Computed values

[r2SCAN with HSE06 band edges] pyrochlore La2Hf2O7 (Fd-3m), substitutional nitrogen impurity at the oxygen site, Wyckoff site 8a, (x, y, z) = (0.12, 0.12, 0.12), atomic chemical potentials minimizing the defect formation energy: defect formation energy at the valence band maximum (q = -1) = 3.94 eV
[r2SCAN+rVV10] AgBi5Te2 (R3m), (10-17) face: surface energy γ = 0.48 J/m2
[r2SCAN with HSE06 band edges] Au2(Se2O5)(SeO3)2 (C2/c), F on O's site, site 8f at 0.13 0.05 0.75, in equilibrium with the phases into which the crystal would decompose (remark: further charges may be stable): defect formation energy with EF halfway between the VBM and CBM = 0.19 eV
[r2SCAN+rVV10] (NH4)2PaF7 (P21/c), (100) face, terminated by H over a half layer of H2F2 and N, from the bulk band edges: valence band maximum below the vacuum level = 8.38 eV
[WC] Ti5Pt (Cmmm): mean density of states in a window of roughly ±0.2 eV centred on EF = 1.303 states/eV per atom
[DFT (r2SCAN)] YAl (Pm-3m): Bader volume averaged over Y sites = 17.7 Å³, Bader volume averaged over Al sites = 29.0 Å³
[r2SCAN+rVV10] Na3MgP2O6N (C2221), (001) surface (remark: the crystal distorts in a learned potential): surface ionization potential (semilocal DFT) = 5.11 eV, surface electron affinity (semilocal DFT) = 0.57 eV
[r2SCAN with HSE06 band edges] InAlP2(001)–LaSi interface (remark: this method failed a lab check: a barrier's change between two contacts on one III–V crystal; this method failed a lab check: a barrier's change between two nitrides or other such compounds on Si or Ge): n-type SBH = 0.81 eV, p-type SBH = 1.42 eV
[r2SCAN + SOC] TlH2PO4 (P21/c), p-type carriers: thermoelectric power (TEP) at 900 K with doping of 1e+18 per cubic centimetre = 785 μV K⁻¹, thermoelectric power (TEP) at 900 K with doping of 1e+19 per cubic centimetre = 587 μV K⁻¹, thermoelectric power (TEP) at 900 K with doping of 1e+20 per cubic centimetre = 389 μV K⁻¹, thermoelectric power (TEP) at 900 K with doping of 1e+21 per cubic centimetre = 196 μV K⁻¹
[DFT (r2SCAN)] CoNi3Zn (P21/m): N_3d(EF) of Co in states/(eV·Co atom) = 1.05, N_3d(EF) of Ni in states/(eV·Ni atom) = 0.95, N_3d(EF) of Zn in states/(eV·Zn atom) = 0.020
[r2SCAN+rVV10] Y2MgTe4 (C2/m), for T = 600 K: κL along a = 0.96 W m⁻¹ K⁻¹, lattice contribution to the b-axis thermal conductivity = 1.4 W m⁻¹ K⁻¹, lattice thermal conductivity along [001] = 1.1 W m⁻¹ K⁻¹
[r2SCAN (on a learned potential's structures, which DFT didn't relax again where its forces were small, with any size correction from that potential's own relaxations)] ScSiO3 (P-31m): diffusion barrier of interstitial copper along the most favourable path = 0.42 eV
[r2SCAN+rVV10] a-Hf0.58Si0.27Al0.15O1.93 (remark: a learned potential made the glass): constant-volume specific heat (harmonic approximation, 100 K) = 0.137 J g⁻¹ K⁻¹, constant-volume specific heat (harmonic approximation, 150 K) = 0.208 J g⁻¹ K⁻¹, constant-volume specific heat (harmonic approximation, 200 K) = 0.266 J g⁻¹ K⁻¹, constant-volume specific heat (harmonic approximation, 250 K) = 0.312 J g⁻¹ K⁻¹, constant-volume specific heat (harmonic approximation, 300 K) = 0.348 J g⁻¹ K⁻¹, constant-volume specific heat (harmonic approximation, 400 K) = 0.396 J g⁻¹ K⁻¹
[hybrid DFT (HSE06)] KCuPO4 (Pbca): magnitude of the largest Cu magnetic moment within atomic spheres = 0.75 μB
[PET-OMAD-S (machine-learned potential)] Sn3Ge2Si (P3m1): heat of formation = 0.11 eV/atom
[a hybrid's calculation of manganese's light (HSE06 ΔSCF on r2SCAN+U's structure, scaled to measurement)] SrCa3O4 (R-3m): luminescence energy of divalent manganese = 2.153 eV
[PET-OMat-S (machine-learned potential)] Pt5Au (P4/mmm), substitutional gallium impurity at the platinum site (site 3 of 3), 1 out of 20: ΔE_sub = -1.70 eV
[the study of a defect in HSE06 (with r2SCAN+rVV10's lattice and size correction)] Sc4Se3SCl4 (Cmm2), chlorine vacancy: HSE06 donor ionization energy = 0.09 eV, depth of the deepest anion vacancy level from the nearest band edge (HSE06) = 0.09 eV
[DFT (r2SCAN)] CaIr6Ge3Si (P-6m2) (remark: metallic, and in good metals electrons carry most of the heat): bulk-to-shear modulus ratio = 2.22, compressional wave velocity = 5.08 km/s, shear-wave speed cs = 2.70 km/s, mean sound velocity vm = 3.01 km/s, Debye temperature θD = 361 K, theoretical minimum κL = 0.94 W m⁻¹ K⁻¹
[DFT (r2SCAN)] MgCu2-type SrPt2, (111) face, terminated by Pt over Sr: WF = 3.41 eV
[MACE-MPA-0+D3(BJ) (machine-learned potential)] MgCd2WO6 (R3): V/N = 11.9 Å³ per atom
[DFT (r2SCAN)] Y3Rh2Pt (P4/mmm): R(450 nm) = 34 %, R(550 nm) = 47 %, R(633 nm) = 57 %, R(650 nm) = 59 %
[r2SCAN+rVV10 with HSE06 band edges] Pbca PdS2(001) on F-43m ZnSe(100): valence band lineup (PdS2 measured from ZnSe) = -0.09 eV, conduction band lineup (PdS2 measured from ZnSe) = -1.53 eV
[r2SCAN+rVV10] PbTe (Cm): mh* (8° from c*) = 0.26 mₑ, mh* (∥ b) = 0.65 mₑ, hole effective mass at 8° from the a axis = 2.9 mₑ; vs experiment: PbTe (halite, Fm-3m): hole mass 0.2 m_e (300 K)
[r2SCAN+U] MnCrBO4 (Pnma): heat of formation = -2.42 eV/atom
[MGGAC] YPb2NbO6 (C2/m): electron band mass = 0.34 mₑ
[r2SCAN + SOC] double perovskite Ba2ScTaO6, CB electrons: max. power factor/τ (T = 300 K) = 17 ×10¹⁰ W/(m K² s), max. power factor/τ (T = 600 K) = 53 ×10¹⁰ W/(m K² s), max. power factor/τ (T = 900 K) = 91 ×10¹⁰ W/(m K² s)
[DFT (r2SCAN)] CaBO2(OH) (P21): theoretical band gap = 5.23 eV
[r2SCAN+rVV10] cubic MgAg(100) on top of L-Mg2NF(001) (remark: this method failed a lab check: work of separation): separation work = 0.91 J/m2
[r2SCAN+rVV10] Y8Si3PTe4 (R-3m): Vzz(Si) = 0.29 ×10²¹ V/m², EFG asymmetry parameter η at the Si site = 0.00, Vzz(P) = 0.45 ×10²¹ V/m², EFG asymmetry parameter η at the P site = 0.00
[r2SCAN+rVV10] Cs2BeCl4 (Pnma): heat of formation = -2.19 eV/atom
[DFT (r2SCAN)] La2ZnIn8 (P4/mmm): spectral extent of optical hyperbolicity = 0.00 eV, mean interband ε″ (800–2500 nm) = 54